Computed values

C6N6O3 (P21), at 4 GPa by HISS -> computed direct band gap 4.233 eV
Rb2ZrCl4Br2 (C2/m), (010) surface plane, t_film = 7.2 Å by optPBE-vdW -> computed direct band gap 3.361 eV; vs expt.: bulk Rb2ZrCl4Br2 (alloy, Fm-3m): optical gap = 3.78 eV (optical band gap)
tetradymite-type Sb2SeTe2, sheared by +2.25% between the [1-100] and [0001] axes by optPBE-vdW (remark: doubtful: the gap is so narrow that the bands may be crossed or inverted) -> computed direct band gap 0.058 eV; vs expt.: unstrained Sb2SeTe2 (R-3m): band gap = 0.34 eV (296 K, optical transmission)
MgZnBiSbN4 (Pc) by r2SCAN+rVV10 (remark: doubtful: the k-points may have missed a band edge, or a crossing of bands) -> computed direct band gap 1.768 eV
C4H20B4Cl2N2O6 (P-1) by HSE06+D3 -> computed direct band gap 5.454 eV
ZrPdSn (F-43m) by DFT-HSE06 -> computed direct band gap 1.478 eV
LiCuGa2Se4 (I-42m), +0.5% uniaxial strain along [100] by DFT-r2SCAN -> computed direct band gap 0.872 eV
CeNiSi (P63/mmc) by DFT-HSE06 -> computed direct band gap 0.488 eV
C10H8Br2F2Sb2Pt (P-1), +2% biaxial strain parallel to (100), zero out-of-plane strain by HSE06+D3 -> computed direct band gap 0.965 eV, strain energy 0.717 meV atom⁻¹, mean biaxial stress (tension positive) 0.521 GPa
HfZrO4 (I-4m2), pressurized to 10 GPa by DFT-HSE06 -> computed direct band gap 5.812 eV
rhombohedral BaTiO3, (11-20)-plane biaxial strain: +1.6% by TPSS -> computed direct band gap 2.302 eV; vs expt.: unstrained BaTiO3 (tetragonal, P4mm): smallest direct gap = 3.13 eV (single crystal, 298 K, from k^2 extrapolation, optical absorption edge)
KBr3 (R-3m) by r2SCAN0 -> computed direct band gap 4.478 eV